With PBEsol, we obtain for Hg7CdTe8 (C2/m) (under 1 GPa) a lattice parameter along the a axis of 27.69 Å, a cell parameter along the b axis of 4.224 Å, a c-axis lattice parameter of 7.336 Å, a D_calc of 9.859 g/cm^3, a mean nearest-neighbour (NN) spacing of 2.981 Å and a shortest Hg nearest-neighbour distance of 2.983 Å.

With r2SCAN, we obtain for Cu2Nb3Se6 (Cmc21) a formation energy from the elements of -0.83 eV/atom.

With r2SCAN, we obtain for MoCrP (Pnma) a first-neighbor distance r(Cr–P) of 2.31 Å and a first-neighbor distance r(Mo–P) of 2.51 Å.

With r2SCAN, we obtain for Al3AuSr (I4mm) a spectral reflectance R(λ) at 450 nm of 55 %, a spectral reflectance R(λ) at 550 nm of 59 %, a spectral reflectance R(λ) at 633 nm of 59 % and a spectral reflectance R(λ) at 650 nm of 58 %.

Calculations on orthorhombic tin tungstate with r²SCAN+U yield a K0 of 84 GPa. When it is measured, the bulk modulus is 73.6 GPa (synchrotron powder XRD in a diamond-anvil cell).

With r2SCAN, we obtain for Ti2MgN3 (Immm) a ratio of the two largest principal plasma energies (smaller/larger) of 0.91, an integrated solar absorptance A_sol of an optically flat surface of 58 %, a light transmittance τv of a layer of thickness 10 nm under daylight illumination of 68 %, a plasmonic figure of merit −ε′/ε″ at 633 nm of 0.00, a reflectance R at λ = 633 nm of 19 % and a 633 nm reflectivity contrast between light polarizations of 7 points.

Calculations on the (110) surface of SnAg2Se3 (Imm2) (half a plane of Ag termination above Se and Ag) with r²SCAN+rVV10 yield a workfunction of 5.87 eV.

With r2SCAN, we obtain for arsenopyrite-type rhodium diantimonide (evaluated at temperature T = 300 K) an a-axis lattice thermal conductivity of a single 100 nm grain of 7.9 W/(m·K), a κL along b in a single 100 nm grain of 9.7 W/(m·K) and a c-axis lattice thermal conductivity of a single 100 nm grain of 8.6 W/(m·K).

With r²SCAN+rVV10, we obtain for the (100) surface of TiS3 (titanium trisulfide) (P21/m) (S termination above S and Ti, from the bulk band edges) a VBM depth below vacuum of 5.38 eV.

Calculations on the (11-20) surface of Ga4InN2As3 (R3m) (thickness t = 5.6 Å) with LDA (remark: doubtful: the cell's symmetry or starting geometry may have kept it from a lower structure) yield a calculated band gap Eg of 0.48 eV.

Calculations on Sn2Al3RhY3 (P-62m) with r2SCAN yield a formation energy from the elements of -0.83 eV/atom.

Calculations on CuTlBr5 (C2/c) with r²SCAN+rVV10 yield an energy above the convex hull of 89 meV atom⁻¹, a cohesive energy of the solid of 2.41 eV/atom, a D_calc of 4.95 g/cm^3 and a formation energy per atom including spin-orbit coupling of -0.413 eV/atom.

Calculations on Al3PdRh2Hf3 (P-62m) with PBEsol yield an electronic density of states near the Fermi level (within about 0.2 eV) of 0.476 states/eV per atom.

With r²SCANh, we obtain for Li2CuSnBS5 (C2221) a volume of 18.3 Å³ per atom.

Calculations on V2O3 (P1) with r²SCAN+U yield a single-crystal elastic constant C44 of 82.0 GPa, a single-crystal elastic constant C55 of 59.0 GPa, a single-crystal elastic constant C66 of 92.0 GPa, a single-crystal elastic constant C14 of 5.8 GPa, a single-crystal elastic constant C15 of -1.4 GPa and a single-crystal elastic constant C16 of 3.4 GPa.

With r2SCAN, we obtain for IrMo2V5 (I4/mmm) an electronic DOS at the Fermi energy of 0.47 per eV per atom.

Calculations on CuPt2Nb (Pmmn) with r2SCAN yield a formation energy from the elements of -0.60 eV/atom.

With HSE06, we obtain for SnInRu2 (P4/mmm) a lowest zone-center optical phonon frequency (negative if imaginary) of 121.2 cm-1.

With r²SCAN+rVV10, we obtain for C18H22CuN4O8 (P-1) a conduction-band effective mass of 35.00 mₑ.

With r2SCAN, we obtain for CaRh2GeSi (I4mm) an electric field gradient Vzz at Ge of 1.90 ×10²¹ V/m², an EFG asymmetry parameter η at the Ge site of 0.00, a magnitude of e²qQ/h at the Ge site of 9.02 MHz, a highest nuclear quadrupole resonance frequency of germanium of 1.50 MHz, an electric field gradient Vzz at Si of 2.16 ×10²¹ V/m² and an EFG asymmetry parameter η at the Si site of 0.00.

With r²SCAN+rVV10, we obtain for C10H16Cl6 (C2/c) a K0 of 13 GPa.

Calculations on PtSeS/W0.75Mo0.25Te2 bilayer with HSE06 with r²SCAN's spin-orbit shift yield a calculated Eg(bottom layer) of 1.223 eV and a calculated Eg(top layer) of 2.111 eV.

Calculations on the (001) surface of Sc20O19 (I4/m) with r2SCAN yield a surface energy γ of 1.13 J m⁻².

With r2SCAN, we obtain for Sr3RhO6 (C2/m) an average spin moment per Rh atom including induced moments of 3 μB.

Calculations on AlInAs2 (100) [zincblende (110)] on top of MgF2 (110) with r²SCAN+rVV10 with HSE06 band edges yield a valence-band offset (film minus the substrate) of 6.23 eV and a conduction-band offset (film minus the substrate) of -2.01 eV.

Calculations on Pd2YbSi2 (I4/mmm) with r2SCAN yield a volume of 17.0 Å³ per atom.

With r2SCAN, we obtain for Mo2VSi6 (C222) a K0 of 204 GPa.

Calculations on Ga4Se2TeS3 (P1) with PBEsol (remark: doubtful) yield an ε∞ (isotropic average) of 7.976 and a polarization-averaged long-wavelength refractive index of 2.824.

With r²SCAN with HSE06 band edges, we obtain for Cu on V's site in Cu3VTe3S (R3m) (in the growth that favours it most) a formation energy (charge -3, Fermi level at VBM) of 3.75 eV and a formation energy (charge -4, Fermi level at VBM) of 5.18 eV.

With r2SCAN, we obtain for Ga6PdRuBa2 (R-3m) a Fermi-level DOS projected onto Ba 5d orbitals (per eV per Ba atom) of 0.25, a Fermi-level DOS projected onto Ru 4d orbitals (per eV per Ru atom) of 1.10, a Fermi-level DOS projected onto Pd 4d orbitals (per eV per Pd atom) of 0.14, a Fermi-level DOS projected onto Ga 4s orbitals (per eV per Ga atom) of 0.030 and a Fermi-level DOS projected onto Ga 4p orbitals (per eV per Ga atom) of 0.29.

Calculations on Nb2ScGe2 (P4/mbm) with r2SCAN yield a calculated band gap Eg of 0.00 eV.

With r²SCAN+rVV10 with HSE06 band edges, we obtain for v_Ag in AlMg2AgTe4 (I-42m) (at the chemical potential limit most favorable to the defect) (remark: further charges may be stable) a formation energy ΔEf with the Fermi level at the center of the bandgap of 0.08 eV.